Crystal, Space group, Case, Functional, Volume [Å³/atom], expt.
sodium silver oxide (NaAg3O4), "P2/m, No. 10", -, r²SCAN, 13.0, -
Bi2O2Se, "I4/mmm, No. 139", uniaxial strain ∥ [100]: +0.5%, PET-OMat-S (machine-learned potential), 19.1, unstrained Bi2O2Se (I4/mmm): volume 18.49 Å³/atom (diffraction)
Cs2YbBrCl3, Cmmm, -, PBEsol, 34.7, -
CO, "Pnma, No. 62", at 1 GPa, rev-vdW-DF2, 17.5, -
scandium yttrium indium oxide (Sc6YInO12), "R-3, No. 148", -, PBEsol, 12.3, -
gallium zirconium molybdenum nitride (GaZr2MoN5), "P1, No. 1", -, r²SCAN, 12.3, -
cesium sodium palladium hydride (CsNaPdH2), "I4mm, No. 107", -, r²SCAN, 22.5, -
lanthanum palladium sulfide (La2Pd2S5), "P21/m, No. 11", -, r2SCAN+rVV10, 22.0, -
Fe3As2O8, "P-1, No. 2", -1% (001) biaxial strain, PET-OMat-S (machine-learned potential), 13.2, -
Fe-Rh-Ir compound FeRh6Ir, "P4/mmm, No. 123", -, r²SCAN, 13.7, -
indium gallium arsenide (InGa2As3), "I-4m2, No. 119", -, r2SCAN+rVV10, 24.3, -
La-Co-Sn compound La5CoSn, "P4/mmm, No. 123", -, revTPSS, 28.5, -